Simulation summary

Ba8InGe2 (space group C2/m) by r2SCAN meta-GGA → relative change in magnetic moment per unit volumetric strain, (dM/M)/(dV/V) 0.39, B 16.1 GPa
Ge4Se3S (space group Pmn21, orthorhombic) by r2SCAN meta-GGA → average ion-clamped dielectric constant 20.98
La2Pt8B (space group Amm2) by r2SCAN meta-GGA → bare plasma frequency ωpl 3.20 eV, square root of the mean-square Fermi velocity 4.70 ×10⁵ m/s, ρλ 24.4 ×10⁻¹⁶ Ω m², min. plasma freq. 2.44 eV, largest principal value of ωp 4.15 eV, ρ × λ (best axis) 15.2 ×10⁻¹⁶ Ω m²
Zn3InPS3 (space group R3m, rhombohedral) by r²SCAN+rVV10 → magnetic moment 0.00 μ_B/atom
TaMoSiC3 (space group P3m1, trigonal), Ge_C (next to 3 Mo and 1 Ta), 1-in-12 replacement by HSE06 hybrid DFT (remark: doubtful: the average over energy may be far from the value at the Fermi level itself, and can even change the other way) → density of states within about 0.4 eV of the Fermi energy 0.235 states/eV per atom
Cd2TeSe (space group I-42d), interstitial H by HSE06 hybrid DFT (remark: further charges may be stable) → transition level ε(1+/1-) measured from the VBM 1.45 eV, transition level ε(1+/1-) measured down from the CBM 0.02 eV
cesium gold tin sulfide (Cs2Au2SnS4) (space group Fddd, orthorhombic), positive charge carriers (holes) by HSE06 + spin-orbit coupling → absolute Seebeck coefficient S(T = 600 K) at doping level N = 1e+18 cm⁻³ 732 uV/K, absolute Seebeck coefficient S(T = 600 K) at doping level N = 1e+19 cm⁻³ 533 uV/K, absolute Seebeck coefficient S(T = 600 K) at doping level N = 1e+20 cm⁻³ 336 uV/K, absolute Seebeck coefficient S(T = 600 K) at doping level N = 1e+21 cm⁻³ 144 uV/K
Rb4Br3Cl (space group Pm-3m, cubic) by r²SCAN+rVV10 → formation enthalpy -2.05 eV/atom
Sc-Zr-Ir-Ag compound ScZrIrAg (space group F-43m, cubic), neutral V_Zr, 32-atom simulation cell, with respect to the elemental phases by PET-OMAD-S (machine-learned potential) → defect formation enthalpy ΔHf 1.28 eV
Y-Rh-Cu compound YRh2Cu3 (space group P6/mmm, hexagonal) by r2SCAN meta-GGA → magnetisation μ0M 0.098 T, spin polarization ratio at the Fermi level -42 %
bismuth telluride (Bi2Te3) (space group C2/m, monoclinic) by vdW-DF2 → average volume per atom 40.9 A^3/atom; vs lab value: Bi2Te3 (R-3m): volume = 33.87 Å³/atom (diffraction)
Sc-Pd-Ag compound Sc2Pd3Ag (space group P4mm, tetragonal), +1% (001) biaxial strain by r²SCAN+rVV10 → density of states within about 0.2 eV of the Fermi energy 0.562 states/eV per atom
strontium gadolinium tin oxide (Sr4GdSn11O16) (space group P1, triclinic) by r2SCAN meta-GGA → G 17 GPa, Young's modulus 44 GPa
Sr-Mg-Al compound SrMg7Al5 (space group Imm2, orthorhombic) by r2SCAN meta-GGA → B0 50 GPa
lanthanum gadolinium oxide (La3Gd5O12) (space group I212121, orthorhombic) by r2SCAN meta-GGA → m*h,b 3.4 m_e, m*h,a 5.7 m_e, hole effective mass along [001] 8.2 m_e
Cu2CdGeSeTe3 (space group Cm), +0.75% biaxial strain in the (001) plane by SG4 → density of states within about 0.2 eV of the Fermi energy 0.047 states/eV per atom, total energy per atom referenced to zero strain 0.495 meV per atom, ⟨σ∥⟩ (tension positive) 0.431 GPa